At the hybrid DFT (HSE06) level, demicheleite-(Cl) (BiSCl) (on the r2SCAN+rVV10 structure) (remark: it relaxed far from the starting structure) shows a calculated VBM–CBM gap of 2.6 eV. In experiments on it, the band gap is 1.9 eV (powder). According to r2SCAN+rVV10, AsP₃ in Pm, no. 6 has a modulus of rigidity (G) of 39.6 GPa, a Young's modulus E of 93.2 GPa, a Poisson's ratio (μ) of 0.18, a density of 3.90 g/cc, a bulk modulus (K) of 32.6 GPa and a universal elastic anisotropy (AU) of 5.5. According to hybrid DFT (HSE06), AlH₅C₆OCl₂ in P1̄, no. 2 has a calculated direct band gap of 4.77 eV and a calculated band-gap energy (incl. SOC) of 4.71 eV. According to DFT (r2SCAN), ZrN on InP(100) has an areal energy density of the interface of 1.30 J m⁻². At the hybrid DFT (HSE06) level, HfNF in P21/c shows a high-frequency relative permittivity of 4.81, an index of refraction (n) of 2.19, a birefringence magnitude of 0.532, an electronic zero-frequency reflectivity R(0) of 0.140 and an electronic dipole polarizability of 4.96 Å³ per formula unit. According to r2SCAN+rVV10, Hg(HF)₂(AsF₆)₂ in P1̄, no. 2 has a cell volume per atom of 13 Å³ per atom. In experiments on it, the volume is 13.33 Å³/atom (150 K, diffraction). At the r2SCAN+rVV10 level, KLi2CuI4 in I-42m shows an average atomic basin volume of potassium from Bader analysis of 22.1 Å³, an average atomic basin volume of lithium from Bader analysis of 4.6 Å³, an average atomic basin volume of copper from Bader analysis of 15.9 Å³ and an average atomic basin volume of iodine from Bader analysis of 52.3 Å³. According to DFT (PBEsol), Mg₂PN₃ in Cmc2₁, no. 36 (-2% biaxial strain in the (100) plane) has a minimum optical phonon frequency ω_min at the Γ point (imaginary modes negative) of 242.9 1/cm, a directionally averaged lattice thermal conductivity κL at 300 K of 26.36 W/(m K) and an average κL at 300 K (isotopically pure) of 27.03 W/(m K).